Simulation summary

Q: What does r2SCAN+D3(BJ) give for tetragonal BeLiVO4 (I-4, tetragonal)?
A: The me* is 3.81 mₑ.

Q: What does r²SCAN give for tetragonal Ru2AuZn9 (P4/mmm, tetragonal)?
A: The 4d-projected local density of states at the Fermi level per eV per ruthenium atom is 1.04, the 5d-projected local density of states at the Fermi level per eV per gold atom is 0.046 and the 3d-projected local density of states at the Fermi level per eV per zinc atom is 0.009.

Q: What does r²SCAN give for tetragonal Y2CuZn4Al3 (P-4m2, tetragonal)?
A: The 4d-projected electron count per Y site in the occupied bands is 2.4, the yttrium 4d band centre (filled states only, Fermi level at zero) is -2.00 eV, the 3d-projected electron count per Cu site in the occupied bands is 9.7, the copper 3d band centre (filled states only, Fermi level at zero) is -2.92 eV, the 3d-projected electron count per Zn site in the occupied bands is 9.9 and the zinc 3d band centre (filled states only, Fermi level at zero) is -7.59 eV.

Task: estimate the r2SCAN+rVV10 result for GeAsPTe glass (atomic ratio Ge:As:P:Te = 36:27:7:30) (remark: a learned potential made the glass).
Answer: mass per unit volume 5.16 g/cm^3

Task: estimate the r²SCAN result for monoclinic Pd3Au2In4 (C2/m, monoclinic).
Answer: 4d-projected local density of states at the Fermi level per eV per palladium atom 0.16, 5d-projected local density of states at the Fermi level per eV per gold atom 0.069, 5s-projected local density of states at the Fermi level per eV per indium atom 0.090 and 5p-projected local density of states at the Fermi level per eV per indium atom 0.31

Q: What does r2SCAN+D3(BJ)-ATM give for a (110)-oriented surface of tetragonal Ti2Rh (I4/mmm, tetragonal) (8.6 Å film)?
A: The density of states within about 0.2 eV of the Fermi energy is 1.068 states/eV per atom.

Task: estimate the GGA-PBEsol result for PdIn (P63/mmc).
Answer: density of states within about 0.2 eV of the Fermi energy 0.366 states/eV per atom

Q: What does PBEsol+SOC give for tetragonal K2TaAlO6 (P4/mmm, tetragonal) (P4/mmm order with 67% unlike pairs)?
A: The cell volume per atom is 11.9 Å³ per atom.

Task: estimate the r²SCAN result for monoclinic LaCuTeS (P21/c, monoclinic).
Answer: absolute value of the nuclear quadrupole coupling constant of copper 9.23 MHz, highest nuclear quadrupole resonance frequency of copper 4.78 MHz, electric field gradient Vzz at Te 22.8 ×10²¹ V/m², quadrupole asymmetry parameter for tellurium 0.58, electric field gradient Vzz at S 3.62 ×10²¹ V/m² and quadrupole asymmetry parameter for sulfur 0.51

Task: estimate the r2SCAN+rVV10 result for a (120)-oriented surface of orthorhombic BeGeN2 (Pna21, orthorhombic).
Answer: surface IP 5.53 eV

Task: estimate the HSE result for C22H18 (P-1).
Answer: calculated min. direct gap 4.56 eV and calculated energy gap including spin-orbit interaction 4.51 eV

Q: What does r²SCAN give for hexagonal Hf3GaC2 (P63/mmc, hexagonal)?
A: The root mean square atomic displacement (Hf, ∥ c, 298 K) is 0.053 Å, the root-mean-square displacement of hafnium perpendicular to the c axis at 298 K is 0.050 Å, the root mean square atomic displacement (Ga, ∥ c, 298 K) is 0.059 Å, the root-mean-square displacement of gallium perpendicular to the c axis at 298 K is 0.125 Å, the root mean square atomic displacement (C, ∥ c, 298 K) is 0.064 Å and the root-mean-square displacement of carbon perpendicular to the c axis at 298 K is 0.059 Å.

Q: What does r2SCAN+U give for HfWO4 (Cmmm) (remark: One compound that might be among its lowest competing phases, W8O21 (from the Materials Project, space group Pbam, with 116 atoms in its primitive cell), went uncalculated, so the energy above the hull may be too low)?
A: The E_above_hull is 67 meV atom⁻¹.

Q: What does HSE06 with spin-orbit coupling where it matters, over all directions give for tetragonal Ru2Ge3 (P-4c2, tetragonal)?
A: The me* is 2.72 mₑ.

Task: estimate the r2SCAN+U result for orthorhombic U2O(PO4)2 (uranium(IV) oxide phosphate) (Cmce, orthorhombic).
Answer: effective hole mass parallel to a 8.3 mₑ

Task: estimate the vdW-DF2 result for cubic Pd3Rh (Pm-3m, cubic) (on the lattice of Pd3Ag).
Answer: lowest Γ-point phonon frequency excluding acoustic modes (imaginary reported as negative) 107.8 cm-1

Q: What does PET-OMAD-S (machine-learned potential) give for a neutral Mo vacancy defect (VMo) (next to 6 Mo and 2 Ti) in orthorhombic TiMo3 (Cmmm, orthorhombic) (36-atom cell, Mo-rich)?
A: The E_form is 3.26 eV.

Q: What does r2SCAN with HSE06 band edges give for a La antisite on the W site (LaW) in monoclinic RbLaW2O8 (rubidium lanthanum tungstate) (C2/m, monoclinic) (site 4h at 0 0.34 0.5)?
A: The number of singly occupied orbitals in the 0 charge state is 1, the number of singly occupied orbitals in the -1 charge state is 0.00, the number of singly occupied orbitals in the -2 charge state is 1 and the number of singly occupied orbitals in the -3 charge state is 0.00.

Task: estimate the r²SCAN result for moskvinite KNa2YSi6O15 (at 300 K).
Answer: phonon thermal conductivity 1.7 W/mK, lattice thermal conductivity κl in the absence of isotopic disorder 1.7 W/mK, κL at 100 nm grain size 1.4 W/mK, lattice contribution to the thermal diffusivity 0.85 mm²/s and CV per unit volume 2.02 MJ/(m³ K)

Task: estimate the r2SCAN+D3(BJ)-ATM result for HfNb2Au9 (P-3m1).
Answer: cell volume per atom 17.9 Å³ per atom

Q: What does r²SCAN give for BaBPO5 (P3221) (at 600 K)?
A: The median mean free path (MFP) of heat-conducting phonons is 2.8 nm, the median vg of heat-carrying phonons is 3.0 km/s and the median heat-carrier lifetime is 1.4 ps.

Task: estimate the r2SCAN with HSE06 band edges result for a native S interstitial (S_i) in monoclinic TbHo3S6 (P21/m, monoclinic) (in the growth that favours it most) (remark: further charges may be stable).
Answer: formation energy ΔEf with the Fermi level at the center of the bandgap 1.28 eV

Q: What does r²SCAN give for hexagonal Ca3Au2Pb3 (P-62m, hexagonal)?
A: The DOS at EF is 0.46 per eV per atom.

Q: What does r²SCAN give for rhombohedral Ti4Co3Ir (R-3m, rhombohedral)?
A: The Fermi-level density of states g(EF) in the presence of SOC is 0.67 per eV per atom and the cohesive energy with SOC is 5.44 eV/atom.

Task: estimate the r²SCAN result for tetragonal SrMg2InGaN4 (P42/m, tetragonal).
Answer: bulk modulus B0 119 GPa

Q: What does HSE06+SOC give for hole transport in orthorhombic Ba2YGeS5 (Cmc21, orthorhombic)?
A: The max. power factor/τ (T = 300 K) is 0.83 ×10¹⁰ W/(m K² s).

Task: estimate the r²SCAN result for Ba2Mg15Al2 (R-3m).
Answer: C_abs/V of a small sphere in water (400–700 nm) 10 μm²/μm³ and C_abs/V of a small sphere in water (700–1350 nm) 2.5 μm²/μm³

In experiments on Na6Mg2(CO3)4(SO4) (Fd-3), the density is 2.588 g/cm³ (tychite).
Q: What does r²SCAN give for tychite (Na6Mg2(CO3)4(SO4))?
A: The E_above_hull is 0.0 meV atom⁻¹, the energy of cohesion is 5.09 eV/atom and the theoretical density is 2.62 g/cm^3.

Q: What does r²SCAN give for Sr3Pd2Sn7 (Cmmm)?
A: The C11 is 90.6 GPa, the C12 is 45.6 GPa, the C13 is 34.6 GPa, the C22 is 101 GPa, the C23 is 36.3 GPa and the C33 is 80.8 GPa.

Q: What does r2SCAN+rVV10 with HSE06 band edges give for a substitutional Ni impurity at the Mo site (NiMo) in trigonal MoSeS (molybdenum sulfoselenide) (P-3m1, trigonal) (in the growth that favours it most) (remark: further charges may be stable)?
A: The formation energy ΔEf with the Fermi level at the center of the bandgap is 2.67 eV.

Q: What does r²SCAN give for HfN on 6H-SiC(0001)?
A: The interface energy per unit area is 0.72 J m⁻².

Task: estimate the r²SCAN result for monoclinic Cu2In2TeS3 (C2, monoclinic) (at 300 K).
Answer: phonon thermal conductivity in the a direction inside one 100 nm grain 2.7 W/mK, phonon thermal conductivity in the b direction inside one 100 nm grain 2.6 W/mK and c-axis κph within one 100 nm crystallite 2.8 W/mK